First-principles data

- NaCoN (space group P21/c): r2SCAN maximum local magnetic moment 1.26 μ_B, saturation magnetization 0.00 T, energetic preference for ferromagnetism over the lowest-lying alternative ordering -134 meV per magnetic atom
- LaMnSi2 (space group Cmcm): PBEsol (remark: the magnetic order is undecided) maximum local magnetic moment 1.76 μ_B, saturation magnetization 0.30 T, spin polarization ratio at the Fermi energy (absolute value) 15 %, energetic preference for ferromagnetism over the lowest-lying alternative ordering 2 meV per magnetic atom; vs observed: ordered moment = 2.07 μB (TbFeSi2 type, for Mn, neutron diffraction), saturation moment per atom = 0.45 μB (powder, 4.2 K, magnetisation extrapolated to infinite field)
- Rb2CoI4 (space group P21/m): r²SCAN+U maximum local magnetic moment 2.59 μ_B, saturation magnetization 0.00 T, energetic preference for ferromagnetism over the lowest-lying alternative ordering -1 meV per magnetic atom
- V3CrSi8 (space group C222): r2SCAN maximum local magnetic moment 0.92 μ_B, saturation magnetization 0.00 T, spin polarization ratio at the Fermi energy (absolute value) 0.0 %, energetic preference for ferromagnetism over the lowest-lying alternative ordering -13 meV per magnetic atom
- KCuFe2O4 (space group P-3m1): r²SCAN+U maximum local magnetic moment 4.01 μ_B, saturation magnetization 0.00 T, energetic preference for ferromagnetism over the lowest-lying alternative ordering -3 meV per magnetic atom
- Fe6SiP2 (space group P-62m): r2SCAN maximum local magnetic moment 2.58 μ_B, saturation magnetization 1.40 T, spin polarization ratio at the Fermi energy (absolute value) 16 %, energetic preference for ferromagnetism over the lowest-lying alternative ordering 12 meV per magnetic atom
- CrTiO3 (space group R3c): r2SCAN maximum local magnetic moment 2.20 μ_B, saturation magnetization 0.47 T, spin polarization ratio at the Fermi energy (absolute value) 100 %, energetic preference for ferromagnetism over the lowest-lying alternative ordering 61 meV per magnetic atom
- FeO (space group P4/nmm): PBE maximum local magnetic moment 3.35 μ_B, saturation magnetization 0.00 T, spin polarization ratio at the Fermi energy (absolute value) 0.0 %, energetic preference for ferromagnetism over the lowest-lying alternative ordering -65 meV per magnetic atom; vs observed: FeO (Fm-3m): ordered moment = 4.03 μB (for Fe, for the composition Fe₀.₉₉O, at 8 K, by neutron diffraction, on a powder)
- AgF4 (space group Im-3m): PBE maximum local magnetic moment 0.10 μ_B, saturation magnetization 0.04 T, spin polarization ratio at the Fermi energy (absolute value) 81 %, energetic preference for ferromagnetism over the lowest-lying alternative ordering 5 meV per magnetic atom
- Cu2ZnTcO6 (space group P1): r2SCAN (remark: the magnetic order is undecided) maximum local magnetic moment 0.49 μ_B, saturation magnetization 0.00 T, energetic preference for ferromagnetism over the lowest-lying alternative ordering -1 meV per magnetic atom
- Rb3Co4O8 (space group C2): r²SCAN+U maximum local magnetic moment 2.91 μ_B, saturation magnetization 0.05 T, energetic preference for ferromagnetism over the lowest-lying alternative ordering -357.1 meV per magnetic atom
- Eu2AsI (space group R-3m): r²SCAN+rVV10 maximum local magnetic moment 6.83 μ_B, saturation magnetization 1.26 T, spin polarization ratio at the Fermi energy (absolute value) 100 %, energetic preference for ferromagnetism over the lowest-lying alternative ordering 5 meV per magnetic atom
- CeNiCu (space group Pnma): r2SCAN maximum local magnetic moment 0.46 μ_B, saturation magnetization 0.13 T, spin polarization ratio at the Fermi energy (absolute value) 28 %, energetic preference for ferromagnetism over the lowest-lying alternative ordering 6 meV per magnetic atom
- LiTiO2 (space group I41/amd): r2SCAN maximum local magnetic moment 0.29 μ_B, saturation magnetization 0.00 T, spin polarization ratio at the Fermi energy (absolute value) 0.0 %, energetic preference for ferromagnetism over the lowest-lying alternative ordering -5 meV per magnetic atom
- Ti3Mn3H (space group Fd-3m): r2SCAN maximum local magnetic moment 2.82 μ_B, saturation magnetization 0.05 T, spin polarization ratio at the Fermi energy (absolute value) 31 %
- Tl3MnBr5 (space group C2/c): r²SCAN+U+rVV10 maximum local magnetic moment 4.56 μ_B, saturation magnetization 0.00 T, energetic preference for ferromagnetism over the lowest-lying alternative ordering -4 meV per magnetic atom